| formula | symmetry | system | theory | remark | result | experiment |
|---|---|---|---|---|---|---|
| Sn2NiAuBa | - | slab cut parallel to the (100) plane, thickness ≈ 9 Å, indices referred to the ordered cell, Si substituted for the outermost Sn | HSE06 | - | vacuum work function 3.74 eV | - |
| MnCrTeO6 | C2/c | - | r²SCAN+U | - | hole mass 13° off [101] 3.8 m_0; hole effective mass along the b axis 4.0 m_0; hole mass 19° off [10−1] 5.4 m_0 | - |
| NbMo3 | Fm-3m | - | r²SCAN+SOC | - | formation energy -0.09 eV atom⁻¹ | - |
| GaCd2AgSe4 | I-42m | - | r²SCAN+rVV10 | - | Bader partial charge averaged over Ag sites 0.33 e; Bader partial charge averaged over Cd sites 0.81 e; Bader partial charge averaged over Ga sites 1.11 e; Bader partial charge averaged over Se sites -0.76 e | - |
| C6H28As4N2O20Zn4 | P-1 | - | r²SCAN+rVV10 | - | N 2p PDOS per atom integrated over occupied states 3.0; VBM-referenced center of mass of the occupied N 2p partial DOS -6.53 eV; H 1s PDOS per atom integrated over occupied states 0.5; VBM-referenced center of mass of the occupied H 1s partial DOS -5.60 eV; Zn 3d PDOS per atom integrated over occupied states 9.9; VBM-referenced center of mass of the occupied Zn 3d partial DOS -3.75 eV | - |
| CdTe | Pmmn | - | r²SCAN+rVV10 | - | formation energy -0.43 eV atom⁻¹ | CdTe (F-43m): formation enthalpy = -24 kcal/mol (300 K) |
| CeAsO3 | P21/m | - | r²SCAN+U | - | V/N 13.9 Å³ per atom | - |
| BaMnO3 | Pnma | temperature: 300 | r²SCAN | without scattering by spins | lattice contribution to the thermal conductivity at 300 K, maximized over direction (Boltzmann equation, r2SCAN functional) 30.77 W/m-K; average LTC at 300 K excluding isotope scattering, from r2SCAN Boltzmann transport calculations 12.20 W/m-K; κ_L along a at 300 K (BTE, r2SCAN) 30.77 W/m-K; component of the lattice thermal conductivity tensor along b at 300 K (DFT-r2SCAN, BTE) 2.33 W/m-K; κ_L,c(300 K) from DFT (r2SCAN) + phonon BTE 2.47 W/m-K | - |
| Ga2ZnNi3 | P4/mmm | - | r²SCAN | - | shear elastic modulus 45.1 GPa; Young's modulus of elasticity 125 GPa; Poisson ratio 0.38; theoretical density 8.93 g cm⁻³; bulk modulus 174 GPa; elastic anisotropy (universal index) 11 | - |
| I41/amd YSi2(001) on P4/nmm ZrSiS(001) | - | - | r²SCAN+rVV10 | - | work of separation per unit area 0.47 J m-2; shortest distance across the interface 2.63 Å; work function of the film minus that of the substrate -0.40 eV | - |
| PbMo2O11Se2 | P-1 | - | r²SCAN+rVV10 | - | incompressibility 42 GPa | - |
| Zr2CO | Fd-3m | - | r²SCAN | - | total magnetic moment per atom 0.00 μ_B/atom | - |
| C14H8Cl5O3PS | P-1 | - | HSE06 | - | calculated smallest direct band-gap energy E_g,dir 4.56 eV; calculated E_g (with SOC) 4.54 eV | - |
| tetragonal InGaP2 (112) [zincblende (110)]/cubic ScAuSn (110) heterojunction | - | - | r²SCAN+rVV10 with HSE06 band edges | - | barrier height for holes going from the film to the substrate -1.10 eV; barrier height for electrons going from the substrate to the film 0.52 eV | - |
| PdFrAtO6 | P312 | - | r²SCAN | - | O quadrupolar coupling constant C_Q (absolute value) 9.34 MHz; highest NQR transition frequency for O 2.63 MHz | - |
| Ga2Sr2Si | C2/m | - | r²SCAN | metallic, and in good metals electrons carry most of the heat | bulk/shear modulus ratio 1.38; compressional wave velocity 4.51 km s⁻¹; transverse sound velocity 2.74 km s⁻¹; Debye sound velocity v_D 3.03 km s⁻¹; Debye temperature 302 K; minimum lattice thermal conductivity 0.62 W/m-K | - |
| Sr3GeO5 | P4/ncc | lanthanum-for-strontium substitution (La_Sr), 4c site at fractional coordinates (0.25, 0.25, -0.01), growth optimized for forming this defect | r²SCAN with HSE06 band edges | - | formation energy in the +1 charge state with the Fermi level at the valence band maximum -2.53 eV; formation energy in the -1 charge state with the Fermi level at the valence band maximum 5.51 eV | - |
| Cs2Zn(N3)4 | Pca21 | (100) surface, ending in Cs over 3 N, from the bulk band edges | r²SCAN | - | conduction band minimum below the vacuum level 0.29 eV | - |
| AgLi5Y4La2 | I4/mmm | - | SevenNet-l3i5 (machine-learned potential) | - | formation energy 0.08 eV atom⁻¹ | - |
| Ga4Sr3O9 | P-1 | oxygen interstitial (O_i) | r²SCAN with HSE06 band edges | further charges may be stable | 0–0 transition energy for hole capture starting from charge state -2 2.58 eV | - |
| Pd6LaSi3 | P21/m | - | r²SCAN | - | V/N 16.8 Å³ per atom | - |
| Hf2SSe3 | P2/m | sheet, 2 layers | rVV10 | - | energy of cleavage 0.40 J m-2 | - |
| BiSbSeTe2 | P2/m | - | rVV10 | - | lowest ω_opt(Γ) (< 0 if imaginary) 39.26 cm⁻¹ | - |
| AlAgSe2 | P3m1 | [1-100] axis strained uniaxially by +1.5% | DD-RSH-CAM | - | calculated band gap E_g 1.92 eV | unstrained AlAgSe2 (I-42d): band gap = 2.55 eV |
| L12 CuNi3 | - | single gold impurity atom | r²SCAN | it replaces Ni | enthalpy of solution at saturation 0.56 eV; volume difference relative to the pure host 7.8 Å³ per solute atom | - |
| Al2Ca3As4 | C2/c | - | r²SCAN | - | one-dimensional rms displacement of Ca atoms at 0 K 0.056 Å; one-dimensional rms displacement of Al atoms at 0 K 0.052 Å; one-dimensional rms displacement of As atoms at 0 K 0.043 Å | - |
| GaAg5Mg | P4/mmm | - | r²SCAN | - | Ga quadrupolar coupling constant C_Q (absolute value) 9.97 MHz; highest NQR transition frequency for Ga 4.98 MHz | - |
| Sn5Ag3Ba2 | P-4m2 | - | r²SCAN | - | resistivity–mean free path product along the worst axis 61.8 ×10⁻¹⁶ Ω m² | - |
| Pt4VSSe9 | P3m1 | neutral vacancy on the platinum sublattice (v_Pt) (site 3 of 4), 45-atom host supercell, chemical potentials taken from the elemental phases | rMS-RPBEl | doubtful: it includes the strain energy of another functional's geometry | E_f 3.02 eV | - |
| FexCo1−xSi (x = 0.5) | P213 | configurationally random alloy | r²SCAN | - | mean magnitude of m_s(Co) inside atomic spheres 0.45 μ_B; mean magnitude of m_s(Fe) inside atomic spheres 0.76 μ_B | - |
| SrMnS2 | Cmcm | - | r²SCAN | - | Bader partial charge averaged over Sr sites 1.56 e; Bader partial charge averaged over Mn sites 1.16 e; Bader partial charge averaged over S sites -1.36 e | - |
| PtRbCsF6 | P-31c | - | r²SCAN | - | mean Cs Bader volume 37.8 Å³; mean Rb Bader volume 28.0 Å³; mean Pt Bader volume 12.4 Å³; mean F Bader volume 17.3 Å³ | - |